Calculated properties

Crystal, Space group, System, measured, Functional, Calculated band gap [eV]
Ti2MoNi, Cmmm, -, -, AM05, 0.00
C9H8BrNO, P-1, at 8 GPa, -, r2SCAN0, 4.65
chalcopyrite zinc silicon arsenide, -, -, band gap = 1.74 eV (experimental pseudodirect gap quoted from Landolt-Börnstein), r2SCAN0, 2.55
POF, P2_1, -, -, HSE06+D3(BJ), 5.32
Zr2CoSi2, C2/m, -, -, HISS, 0.00
C18H48GeSi4, R3, -, -, HSE06, 5.82
ScSbS3, R3m, -, -, HSE06, 1.69
Ca2GaRuO6, P2_1/c, -, -, r²SCAN, 1.08
MgLaPtAu, R3m, -, -, HSE12s, 0.00
YAlO2S, P4mm, -3.6% biaxial strain in the (001) plane, -, PBEsol, 3.27
Ba4Si3GeN8, P-4, -, -, PBEsol+D3(BJ), 2.10
C16H14S2, P-1, -, -, HSE06, 4.23
Cd2Hg2STe3, P3m1, +1% biaxial strain in the (0001) plane, -, r²SCAN, 0.00
Cd3Mg2SeTe4, I-4m2, at 2 GPa, -, HSE06, 2.05
CH3N3O2Se, P-1, -, -, HSE06+D3(BJ), 4.94
BaSn2O5, C2/m, -, -, r²SCAN, 1.97
B5N4As, I-4m2, -, -, HSE06, 0.65
CaSnSeO6, P312, -, -, HSE06, 4.35
RbZnI3, Cmc2_1, -, -, HSE06, 4.16
BiU3N4, P4/mmm, -, -, HSE06, 0.00
BaAs, P-62m, -, -, M05-2X, 2.96
Bi3MnSe6, R3, -, -, r2SCAN+rVV10, 0.00
Hf5Sb4, I4/m, -, -, mBEEF, 0.00
ordered In0.5Al0.5Sb, P-4m2, +1.6% biaxial strain parallel to (001), -, LDA (VWN), 0.16